Calculated properties

1. triclinic Rb2B4O7 [P-1]: r²SCAN energy above hull 0.0 meV/atom, cohesive energy 6.11 eV/atom, density 3.25 g/cm³
2. tetragonal Pu2Ni2Sn [P4/mbm]: r2SCAN+rVV10 formation energy -0.39 eV per atom
3. trigonal Pt9Au5GeB2(0001) [P31m], slab: large: RPBE (remark: relaxed again to a volume 9% larger than its try's) adsorption energy of C by RPBE 3.68 eV, adsorption energy of CH3 by RPBE 1.01 eV, adsorption energy of C less that of CH3 by RPBE 2.67 eV
4. Pb3Zr2TiO9 [Cm], holes: HSE06 with spin–orbit coupling highest power factor over relaxation time (with a coefficient of at least 100 microvolt per K, 300 K) 5.3 ×10¹⁰ W/(m K² s)
5. orthorhombic ordered Mg0.25Cd0.75Te [Amm2]: r2SCAN+rVV10 vibrational free energy (50 K) 20 meV/atom, vibrational free energy (100 K) 12 meV/atom, vibrational free energy (200 K) -18 meV/atom, vibrational free energy (298 K) -60 meV/atom, vibrational free energy (600 K) -231 meV/atom, vibrational free energy (1000 K) -518 meV/atom
6. tetragonal Ta4AlW5 [P4/mmm]: EAM (force field) volume 16.8 Å³ per atom
7. Y6IrO12 [R-3]: r²SCAN percent change of axes for 1 percent of volume (a) 0.33, percent change of axes for 1 percent of volume (c) 0.35
8. monoclinic Ba3P2Se8 [P21/c], F_Se, Wyckoff 4e, fractional coordinates (0.12, 0.55, 0.15), defect formation energy minimized over allowed chemical potentials: r2SCAN+rVV10 with HSE06 band edges formation energy with Fermi level in mid gap 1.44 eV
9. tetragonal RhPt2 [I4/mmm]: PBEsol+DMFT largest lasting moment of a d shell in the paramagnet 0.248 μB, largest instantaneous moment of a d shell 1.304 μB, mass enhancement of the quasiparticles 1.136
10. orthorhombic RuS2 [Pnnm], at T = 300 K: r²SCAN lattice thermal conductivity 34 W/(m K), isotopically pure lattice thermal conductivity 37 W/(m K), lattice thermal conductivity in 100 nm grains 19 W/(m K), lattice thermal diffusivity 15 mm²/s, isochoric heat capacity 2.25 MJ/(m³ K), heat capacity weighted anharmonic linewidth percent of frequency 0.32; vs measured: RuS2 (Pa-3): thermal conductivity 20 W/(m K) (polycrystal, 300 K)
11. Li2SrSiTe4 [I-42m]: r²SCAN bulk modulus 29 GPa
12. orthorhombic Ca2PdF6 [Cmce]: r²SCAN gap slope with pressure 6.1 meV/GPa, computed gap slope with log volume -0.51 eV, computed least direct gap slope with log volume -0.63 eV, hydrostatic bulk modulus 84.6 GPa
13. orthorhombic Ca4Pd3Ge [Pmm2]: r²SCAN absorption of a small sphere in water (400 to 700 nm) 27 μm²/μm³, absorption of a small sphere in water (700 to 1350 nm) 7.7 μm²/μm³
14. HfTiPtSe6 [P3m1]: r2SCAN+D3(BJ) density of states within about 0.2 eV of the Fermi level 0.130 states/eV per atom
15. orthorhombic Ca2CdP2 [Cmc21]: r²SCAN (remark: signs depend on the cell's orientation) second-harmonic coefficient (d33) -13.3 pm/V, second-harmonic coefficient (d32) -9.17 pm/V, second-harmonic coefficient (d31) 6.86 pm/V
16. monoclinic CrPS3 [C2/m]: r2SCAN+rVV10 shear modulus 15 GPa, Young's modulus 39 GPa
17. monoclinic Cd2Hg4S3Se3 [Cm]: GGA-PBEsol computed band gap 0.00 eV
18. orthorhombic LiBiO3(032) [Pccn]: r²SCAN surface energy 1.13 J/m²
19. monoclinic Bi3SeS3(100) [P21/m], top layer Bi, then 2 S: r2SCAN+rVV10 surface energy 0.19 J/m²
20. TaGe2(10-11) (P6222)/AlN(11-20) (P63mc): r2SCAN+rVV10 shortest distance across 1.94 Å, interface dipole 0.950 eV
21. triclinic V2Te2O7F2 [P-1]: r2SCAN+U+rVV10 magnetic moment 0.15 μB per atom
22. orthorhombic HfS3 [Cmcm], N_S, 8g position, fractional coordinates 0.2, 0.91, 0.25, growth environment where the defect forms most readily: r2SCAN+rVV10 with HSE06 band edges formation energy with Fermi level in mid gap 2.64 eV
23. CaIrO3-type MgGeO3(001), top layer MgO, then O, from the bulk band edges: HSE surface ionization energy 7.58 eV
24. monoclinic Ca3RuC4 [C2/m]: r²SCAN states at the Fermi level per eV per atom of its element (Ca 3d) 0.029, states at the Fermi level per eV per atom of its element (Ru 4d) 0.034, states at the Fermi level per eV per atom of its element (C 2p) 0.036
25. hexagonal Al6(BO3)5F3 [P63/m], free holes: HSE06 with spin–orbit coupling (remark: The holes are so heavy that they may hop rather than move in bands, which the calculation assumes) Seebeck coefficient at 900 K (doping 1e+18 per cm³) 851 μV/K, Seebeck coefficient at 900 K (doping 1e+19 per cm³) 653 μV/K, Seebeck coefficient at 900 K (doping 1e+20 per cm³) 455 μV/K, Seebeck coefficient at 900 K (doping 1e+21 per cm³) 256 μV/K
26. tetragonal NaZnAsO4 [I-4], -2% strain applied along the [100] axis: r²SCAN lowest optical phonon at the zone centre (negative if imaginary) 118.6 cm⁻¹, mean electronic relative permittivity 2.743, long-wavelength refractive index (mean over directions) 1.656
27. orthorhombic MnCo2(010) [Cmcm], 12.7 Å slab: mBEEF (remark: doubtful: it includes the strain energy of another functional's geometry) surface energy 1.97 J/m²
28. tetragonal GaMoO4F [P4/nmm], under 8 GPa: SevenNet-0 (machine-learned potential) (remark: without LO-TO splitting) highest zone-center phonon 978 cm⁻¹
29. Cs(BF4)2 [C2/m]: HSE computed band gap 2.66 eV
30. tetragonal Y2Pt4InSi3 [P-4m2]: r²SCAN wavelength (dip in reflectance) 520 nm, reflectance (dip in reflectance) 38 %
31. cubic K2CuFeCl6 [Fm-3m]: r2SCAN+U largest spin moment within a sphere 3.90 μB
32. orthorhombic HfCu6Al [Pmm2]: r²SCAN field gradient Vzz (Hf) 3.98 ×10²¹ V/m², field gradient's asymmetry (Hf) 0.54, quadrupole coupling size (Hf) 324 MHz, highest NQR line (Hf) 67.4 MHz, field gradient Vzz (Al) -0.14 ×10²¹ V/m², field gradient's asymmetry (Al) 0.96